r2SCAN+rVV10, harmonic predicts that B1 TbTe (element: Te) has a lowest optical phonon at Γ (negative if imaginary) by r2SCAN of 154 cm⁻¹, a highest phonon at Γ without the LO shift by r2SCAN of 154 cm⁻¹, a lowest phonon among the waves that double the cell (negative if imaginary) by r2SCAN of 13 cm⁻¹, a most imaginary phonon (negative, or 0 if there is none) by r2SCAN of 0 cm⁻¹, a top of the phonon spectrum by r2SCAN of 156 cm⁻¹ and a mean phonon frequency by r2SCAN of 99 cm⁻¹.

Experiment gives HgS (F-43m) a highest zone-centre phonon of 177 cm⁻¹ (film, optical spectra). r2SCAN+rVV10, harmonic predicts that β-HgS (space group F-43m) has a lowest optical phonon at Γ (negative if imaginary) by r2SCAN of 166 cm⁻¹, a highest phonon at Γ without the LO shift by r2SCAN of 166 cm⁻¹, a lowest phonon among the waves that double the cell (negative if imaginary) by r2SCAN of 13 cm⁻¹, a most imaginary phonon (negative, or 0 if there is none) by r2SCAN of 0 cm⁻¹, a top of the phonon spectrum by r2SCAN of 291 cm⁻¹ and a mean phonon frequency by r2SCAN of 147 cm⁻¹.

harmonic phonons (r2SCAN+rVV10, with PBEsol+U's Born charges) gives Li2ReBr6 (space group C2/m) a lowest optical phonon at Γ (negative if imaginary) by r2SCAN of 59 cm⁻¹, a highest phonon at Γ without the LO shift by r2SCAN of 279 cm⁻¹, a lowest phonon among the waves that double the cell (negative if imaginary) by r2SCAN of 18 cm⁻¹, a most imaginary phonon (negative, or 0 if there is none) by r2SCAN of 0 cm⁻¹, a top of the phonon spectrum by r2SCAN of 309 cm⁻¹ and a mean phonon frequency by r2SCAN of 147 cm⁻¹.

harmonic phonons (r2SCAN, with PBEsol+U's Born charges) gives ZrCuSiAs-type LaMnAsO a lowest optical phonon at Γ (negative if imaginary) by r2SCAN of 62 cm⁻¹, a highest phonon at Γ without the LO shift by r2SCAN of 427 cm⁻¹, a lowest phonon among the waves that double the cell (negative if imaginary) by r2SCAN of 38 cm⁻¹, a most imaginary phonon (negative, or 0 if there is none) by r2SCAN of 0 cm⁻¹, a top of the phonon spectrum by r2SCAN of 523 cm⁻¹ and a mean phonon frequency by r2SCAN of 206 cm⁻¹.

r2SCAN, harmonic predicts that SnOF2 (space group C2/c) (element: Sn) has a lowest optical phonon at Γ (negative if imaginary) by r2SCAN of 140 cm⁻¹, a highest phonon at Γ without the LO shift by r2SCAN of 859 cm⁻¹, a lowest phonon among the waves that double the cell (negative if imaginary) by r2SCAN of 47 cm⁻¹, a most imaginary phonon (negative, or 0 if there is none) by r2SCAN of 0 cm⁻¹, a top of the phonon spectrum by r2SCAN of 939 cm⁻¹ and a mean phonon frequency by r2SCAN of 316 cm⁻¹.